Task: estimate the r2SCAN meta-GGA result for CaPtAl3 (space group Pnma).
Answer: energy above hull 68 meV/atom, cohesive energy 4.47 eV/atom, states at Fermi level 0.28 per eV per atom, unenhanced Sommerfeld coefficient 3.30 mJ/(mol K²), density 5.43 g/cm³ and formation energy with spin-orbit coupling -0.761 eV/atom

Task: estimate the r2SCAN meta-GGA result for Mn3Ir (space group Pmmn).
Answer: energy above hull 21 meV/atom, cohesive energy 4.55 eV/atom, states at Fermi level 0.55 per eV per atom, unenhanced Sommerfeld coefficient 5.16 mJ/(mol K²), density 10.45 g/cm³ and formation energy with spin-orbit coupling -0.339 eV/atom
When Mn3Ir (L12 (AuCu3 type), Pm-3m) is measured, the density is 11070 kg/m³.

Task: estimate the r2SCAN meta-GGA result for CaYPd2 (space group P4/mmm).
Answer: energy above hull 0.0 meV/atom, cohesive energy 4.41 eV/atom, states at Fermi level 0.49 per eV per atom, unenhanced Sommerfeld coefficient 4.64 mJ/(mol K²) and density 6.55 g/cm³

Task: estimate the r2SCAN+rVV10 result for Ba2Te3 (space group I41/amd).
Answer: energy above hull 78 meV/atom, cohesive energy 4.02 eV/atom, states at Fermi level 0.65 per eV per atom, unenhanced Sommerfeld coefficient 7.65 mJ/(mol K²), density 5.86 g/cm³ and formation energy with spin-orbit coupling -1.632 eV/atom

Q: What does r2SCAN meta-GGA give for Lu2O3 (space group Ia-3)?
A: The vibrational entropy (50 K) is 8.5 J/(mol K), the vibrational entropy (100 K) is 30.0 J/(mol K), the vibrational entropy (200 K) is 73.5 J/(mol K), the vibrational entropy (298 K) is 110.5 J/(mol K), the vibrational entropy (600 K) is 187.5 J/(mol K) and the vibrational entropy (1000 K) is 249.0 J/(mol K).
Experimentally, Lu2O3 (Ia-3) has a standard entropy of 110 J/(mol K) (298.15 K, evaluated compilation).

Task: estimate the DFT (PBEsol) result for C40 CrSi2.
Answer: lowest optical phonon at the zone centre (negative if imaginary) 205.2 cm⁻¹, mean linear thermal expansion coefficient at 300 K 7.546 10⁻⁶/K, thermal expansion coefficient across the c axis at 300 K 8.153 10⁻⁶/K, thermal expansion coefficient along the c axis at 300 K 6.331 10⁻⁶/K, mean Grüneisen parameter at 300 K 1.646 and heat capacity at constant pressure at 300 K 61.38 J/(mol K)
When CrSi2 (P6422) is measured, the linear thermal expansion coefficient is 13 10⁻⁶/K (hexagonal), the linear thermal expansion coefficient is 9.2 10⁻⁶/K (in the basal plane, 293 to 873 K), the linear thermal expansion coefficient is 7.4 10⁻⁶/K (along c, 293 to 873 K), the Grüneisen parameter is 2 (295 K, approximate) and the heat capacity is 58.8 J/(mol K) (298 K).

Task: estimate the r2SCAN meta-GGA result for SrAu2GaAl (space group P4/nmm).
Answer: energy above hull 14 meV/atom, cohesive energy 3.68 eV/atom, states at Fermi level 0.46 per eV per atom, unenhanced Sommerfeld coefficient 5.40 mJ/(mol K²), density 9.01 g/cm³ and formation energy with spin-orbit coupling -0.687 eV/atom

Q: What does r2SCAN meta-GGA give for Ca2B2O5 (space group P21/c)?
A: The isochoric heat capacity (50 K) is 17.1 J/(mol K), the isochoric heat capacity (100 K) is 59.4 J/(mol K), the isochoric heat capacity (200 K) is 113.4 J/(mol K), the isochoric heat capacity (298 K) is 144.0 J/(mol K), the isochoric heat capacity (600 K) is 189.9 J/(mol K) and the isochoric heat capacity (1000 K) is 209.7 J/(mol K).
Experimentally, Ca2B2O5 (P21/c) has a heat capacity of 147.1 J/(mol K) (298 K).

Task: estimate the r2SCAN meta-GGA result for CeYS2F2 (space group P4mm).
Answer: energy above hull 20 meV/atom, cohesive energy 5.96 eV/atom, states at Fermi level 0.015 per eV per atom, unenhanced Sommerfeld coefficient 0.18 mJ/(mol K²) and density 5.28 g/cm³

Task: estimate the r2SCAN meta-GGA result for FeCoRh4Ga2 (space group P4/mmm).
Answer: energy above hull 0.0 meV/atom, cohesive energy 5.10 eV/atom, states at Fermi level 0.18 per eV per atom, unenhanced Sommerfeld coefficient 3.28 mJ/(mol K²) and density 10.44 g/cm³

Q: What does r2SCAN+U give for Bi2Cr3O8 (space group P63mc)?
A: The energy above hull is 91 meV/atom, the states at Fermi level is 0.21 per eV per atom, the unenhanced Sommerfeld coefficient is 6.4 mJ/(mol K²), the density is 6.51 g/cm³ and the formation energy with spin-orbit coupling is -1.795 eV/atom.

Task: estimate the r2SCAN meta-GGA result for Ba2LaCu5S6 (space group C2/m).
Answer: isochoric heat capacity (50 K) 123 J/(mol K), isochoric heat capacity (100 K) 231 J/(mol K), isochoric heat capacity (200 K) 307 J/(mol K), isochoric heat capacity (298 K) 329 J/(mol K), isochoric heat capacity (600 K) 344 J/(mol K) and isochoric heat capacity (1000 K) 347 J/(mol K)